Simulation summary

Within r²SCAN, Cu3Mg [Pm-3m] is found to have a net magnetic moment μ of 0.00 μB per atom. Within r²SCAN, AlZnCdAsSe2 [P2] is found to have a net magnetic moment μ of 0.00 μB per atom. SnPd5Si [P4/mmm] was studied in r²SCAN, where its avg. Bader vol. (Pd) equals 16.7 Å^3, its avg. Bader vol. (Sn) equals 15.8 Å^3 and its avg. Bader vol. (Si) equals 10.1 Å^3. Within r²SCAN with spin–orbit coupling, TiAl2SrO6 [C2/c] is found to have a SOC-induced valence-band spin splitting of 0.00 meV, an α (VB spin splitting) of 0.00 eV Å, a conduction-band spin splitting of 0.00 meV and a conduction band spin splitting parameter αc of 0.00 eV Å. WTiCaLiO6 [R3] was studied in r²SCAN+rVV10, from the Fermi surface, where its average plasma frequency equals 3.57 eV. PdNi11Hf2Ca2 [I4/mmm] was studied in GGA-PBEsol, where its net magnetic moment μ equals 0.10 μB per atom. Al4NiRhRu2 [Pmm2] was studied in optB86b-vdW, where its E_f equals -0.79 eV per atom. Experimentally, Ce3Si2S8Br (C2/c) has a density of 4.087 g/cm³ (monoclinic, single crystal, X-ray density). Within r²SCAN, Ce3Si2S8Br [C2/c] is found to have an E above hull of 0.0 meV per atom, a cohesive energy of 5.05 eV per atom and a calculated density of 4.01 g cm⁻³. Within r²SCAN with spin–orbit coupling, Ir2Rh9Ni [P4/mmm] is found to have a local orbital moment on Ni for spin quantisation along the a axis of 0.043 μB and a local orbital moment on Ir for spin quantisation along the a axis of 0.024 μB. Within HSE, NaTa3O8 [P21/c] (remark: without LO-TO splitting) is found to have a maximum zone-center phonon frequency (no LO-TO splitting) of 942 cm-1. WSn3O6 [P-1] was studied in HSE, where its theoretical band gap equals 1.82 eV. Sn3ZnBa [I4mm] was studied in r²SCAN, where its avg. Bader vol. (Ba) equals 28.9 Å^3, its avg. Bader vol. (Zn) equals 20.0 Å^3 and its avg. Bader vol. (Sn) equals 31.5 Å^3. Sc3MgPd2 [P4/mmm] was studied in r²SCAN (remark: metallic, and in good metals electrons carry most of the heat), where its bulk/shear modulus ratio equals 2.18, its P-wave velocity VP equals 4.93 km/s, its transverse acoustic velocity equals 2.63 km/s, its average speed of sound equals 2.94 km/s, its Debye temperature θD equals 325 K and its minimum lattice contribution to the thermal conductivity equals 0.78 W/(m K). Within HSE, MgBa4Si2N6 [Fddd] is found to have a 300 K lattice thermal conductivity (LTC) along a from the Peierls–Boltzmann equation using HSE06 of 5.01 W/(m K), a lattice thermal conductivity κb at 300 K from HSE06 BTE calculations of 1.26 W/(m K), a phonon thermal conductivity along c at 300 K from Boltzmann transport calculations with the HSE06 hybrid functional of 1.80 W/(m K), a phonon MFP at 50% of cumulative κL at 300 K from the HSE06 Boltzmann transport equation of 5.9 nm, an average isotopically pure lattice thermal conductivity at 300 K (BTE, HSE06) of 2.77 W/(m K) and a Γ_4ph/Γ_total of heat-carrying modes (300 K, BTE, HSE06) of 13.4 %. Within r²SCAN, In3S4 [C2/m] is found to have a root mean square Fermi velocity of 7.76 10⁵ m/s, an a-axis plasma frequency of 1.50 eV, an ωp,b of 4.23 eV and a ħω_p,c of 3.76 eV. Within r²SCAN+rVV10, Ga3Fe5 [Cmmm] is found to have a net magnetic moment μ of 1.62 μB per atom. AlBiSe [P21/m] was studied in HSE, where its theoretical smallest direct gap equals 1.13 eV, its theoretical E_gap with SO coupling equals 0.42 eV and its theoretical min. direct gap (incl. SOC) equals 0.54 eV. Within evGW0@r²SCAN, ScIn2AlN4 [R3m] is found to have a theoretical lowest direct band-gap energy E_dir of 2.741 eV. Within GGA-PBEsol, Sb4AlN5 [R3m] (with the lattice vectors of In4AlN5) is found to have a lowest Γ-point phonon frequency excluding acoustic modes (imaginary reported as negative) of -33.67 cm-1. Au4AgMg2Ca [R-3m] was studied in r²SCAN, where its small-sphere absorption in water over the 400–700 nm range equals 23 μm²/μm³ and its small-sphere absorption in water over the 700–1350 nm range equals 3.4 μm²/μm³. Within HSE06+D3, C4H12Si [Pnma] (at a pressure of 4 GPa) is found to have a cell volume per atom of 7.3 Å³ per atom. Within r²SCAN, Ga2ZnIrBa (101) [P4/mmm] (ZnGa-terminated, with BaIrGa beneath and, on the other side, BaIrGa-terminated, with ZnGa beneath) is found to have a mean specific surface energy of 1.08 J m⁻² and an isotropic part of the mean tensile surface stress of 1.0 N/m. Within r²SCAN, CuDyGe (10-10) [P63mc] (terminated by a half layer of Dy, with CuGe beneath) is found to have an outward relaxation of surface Dy atoms relative to the slab center of -0.28 Å. GdTa3O9 [P21/m] was studied in PBEsol ΔSCF, scaled to measurement, where its estimated lowest 4f→5d absorption energy of Ce³⁺ equals 3.32 eV.